DFT results

alpha-quartz silica in P3_121, +0.5% isotropic strain within the (0001) plane by Tersoff (force field) → strain energy Es 0.215 meV per atom, average of the two in-plane principal stresses (tension taken as positive) 0.513 GPa
Ta2AsSe2 in R3m by r²SCAN+rVV10 → net magnetic moment μ 0.00 Bohr magnetons per atom
B2 ScRu by PBEsol → near-Fermi-level density of states (DOS, window half-width ≈ 0.2 eV) 0.896 states/eV per atom, mean Fermi speed 5.321 10⁵ m/s, ħω_p (directional average) 7.552 eV, ρ × λ (directional average) 6.243 10⁻¹⁶ Ω m²
calcite-type zinc carbonate by PET-OMAD-S (machine-learned potential) → average volume per atom 9.3 Å³/atom; vs observed: volume = 9.39 Å³/atom (diffraction)
cubic zirconium nitride, +0.5% uniaxial strain parallel to [110] by PET-OMAD-S (machine-learned potential) → strain energy Es 0.257 meV per atom, stress along the uniaxial loading direction (positive for tension) 1.416 GPa
Cs3P7 in R3c by DD-r²SCANH with spin-orbit coupling → theoretical electronic band gap 3.81 eV
Li2Mn2OTe2 in P2_1/m by r2SCAN → largest atomic magnetic moment 3.95 Bohr magnetons, volume magnetization μ0M 0.00 T, min(E_non-FM) − EFM -116 meV per magnetic atom
geikielite (magnesium titanate) in R-3, under an applied pressure of 2.5 GPa by PET-OMAD-S (machine-learned potential) (remark: without LO-TO splitting) → maximum zone-center phonon frequency (no LO-TO splitting) 705 1/cm; vs observed: MgTiO3 (R-3) at ambient pressure: highest zone-centre phonon = 714 cm⁻¹ (powder, 293 K, Raman spectroscopy)
D022 VAl3 in I4/mmm by r2SCAN → charge-current spin polarization Pj (majority spin positive) 0.0 %, lowest plasma frequency ωp along any direction 1.09 eV, max. eigenvalue of the ωp tensor 1.29 eV, ρλ product 89.4 10⁻¹⁶ Ω m², ρλ along the best axis 66.8 10⁻¹⁶ Ω m², ρλ figure of merit along the least favorable axis 107.6 10⁻¹⁶ Ω m²
hafnium titanate (HfTiO4) in I4_1/amd by PBEsol → average volume per atom 12.1 Å³/atom
β-KSbP2Se6 by PBE → net magnetic moment μ 0.00 Bohr magnetons per atom
LuCoSi3 in Cmmm by r2SCAN → ΔHf -0.59 eV atom⁻¹
Rb2PtS2 in Immm by r²SCAN+rVV10 → static εr 7.8
iodine pentoxide (I2O5) in Fdd2 by r²SCAN+rVV10 → density 5.09 g/cm^3, energy relative to competing phases 75 meV per atom, energy of cohesion 2.66 eV atom⁻¹; vs observed: I2O5 (P21/c): density = 4.98 g/cm³ (298 K)
CdSb2Se in P6_3/mmc by r²SCAN+rVV10 → average volume per atom 32.6 Å³/atom
tetragonal barium titanate in P4mm, under an applied pressure of 4 GPa by PBE → a-axis length 3.982 Å, lattice parameter c 4.079 Å, density 5.987 g/cm^3, avg. NN distance rNN 2.097 Å; vs observed: BaTiO3 (P4mm) at ambient pressure: density = 6.02 g/cm³ (300 K); BaTiO3 (tetragonal, P4mm) at ambient pressure: a = 3.98, c = 4.018 Å
LaYNi3 in Aem2 by r2SCAN → density 7.39 g/cm^3, energy relative to competing phases 27 meV per atom, energy of cohesion 4.70 eV atom⁻¹, D(EF) 0.77 per eV per atom
Zr2Ag in I4/mmm by PBEsol → net magnetic moment μ 0.00 Bohr magnetons per atom
HfMoTi2N4 in I-4m2 by r2SCAN → softest optical mode frequency at q = 0 (negative if unstable) -114.6 1/cm
MoHfC2 in P-3m1 by PBEsol (remark: without LO-TO splitting) → maximum zone-center phonon frequency (no LO-TO splitting) 628 1/cm
La2Mg3Os in P4/mmm by r2SCAN → theoretical electronic band gap 0.00 eV
Ge2P2S6 in C2/m by r²SCAN+rVV10, at 0 K, by one route → spontaneous polarization 0.0 μC/cm²
ZrSiO4 in I41/amd by the Bethe-Salpeter equation (on r²SCAN's bands) → S1 exciton binding energy (BSE) 1.068 eV, energy of the first bright exciton relative to the lowest singlet exciton 0.000 meV, exciton singlet–triplet splitting 119.6 meV
DyPt4In in F-43m by PBE → density 15.75 g/cm^3, energy relative to competing phases 39 meV per atom, D(EF) 0.61 per eV per atom